r²SCAN predicts that AcMnC (P4/nmm) has a formation enthalpy of -0.04 eV/atom. GGA-PBEsol predicts that HfTiH3 (R3m) has a net magnetization of 0.00 Bohr magnetons per atom. r²SCAN+rVV10 predicts that NaCaVO4 (Cmcm) has a B0 of 83 GPa. DFT-LDA gives B2 W0.5Mo0.5 a single-crystal elastic constant C44 of 131.1 GPa, a Poisson's ratio νH in the Hill approximation of 0.298, a longitudinal acoustic velocity (polycrystalline average) of 5.772 km s⁻¹, an isotropic aggregate VS of 3.094 km s⁻¹ and an elastic Debye temperature θD of 415.6 K. r²SCAN+rVV10 predicts that Ti2CCl2 (P-3m1) has a mean atomic volume of 15.4 Å³/atom. r²SCAN gives BaLaAgCuO4 (P4mm) a maximum local magnetic moment of 0.50 Bohr magnetons, a Js of 0.00 T and an E(lowest non-FM order) − E(FM) of -80 meV per magnetic atom. r²SCAN gives ScCuS2 (P3m1) (-1.6% uniaxial strain along [0001]) a calculated Eg^dir of 1.857 eV. In experiments on unstrained ScCuS2 (P3m1), the smallest direct gap is 2.3 eV (optical absorption). r²SCAN+rVV10, from the optical spectrum gives BaPdBi2 (Cmcm) a Drude plasma frequency of 3.54 eV. r²SCAN+rVV10 with independent particles and HSE06's gap gives CsZnSb (P63/mmc) an ion-clamped dielectric constant within the independent-particle approximation (IPA) of 8.80, a difference in optical absorption threshold between polarizations of 0.93 eV, a photovoltaic efficiency limit for an absorber thickness of 500 nm of 28.4 % and a linear absorption coefficient at a wavelength of 589 nm of 17.92 per μm. DFT-LDA gives cadmium thiogallate (CdGa2S4) (6 GPa) a mean atomic volume of 19.2 Å³/atom. Experiment gives CdGa2S4 (I-4) at ambient pressure a volume of 22.37 Å³/atom (diffraction). SevenNet-0 (machine-learned potential) predicts that Na2AgCuO4 (Amm2) (+1.5% biaxial strain in the (100) plane, other dimensions held) has an energy relative to the unstrained structure of 1.763 meV per atom and an average in-plane stress (σxx + σyy)/2 (tensile > 0) of 1.205 GPa. r²SCAN+U gives CuCoMnF6 (Pc) a mean atomic volume of 11.1 Å³/atom. DFT-LDA predicts that LiGaO2 (I41/amd) has a calculated Eg^dir of 3.770 eV. Measurements on LiGaO2 (Pna21) find a band gap of 5.6 eV (powder, optical band gap). GGA-PBEsol predicts that Rh3Bi2Se2 (C2/m) has a mass density of 10.34 g/cm³ and a total DOS at the Fermi energy of 0.51 per eV per atom. r²SCAN+rVV10 predicts that ScIrTe (F-43m) has a mass density of 9.78 g/cm³, an E_hull (compound itself excluded from the hull) of 78 meV per atom and an E_coh per atom of 5.78 eV/atom. HSE06@PBE gives Sn2PbSeTe2 (P3m1) a calculated energy band gap of 0.19 eV.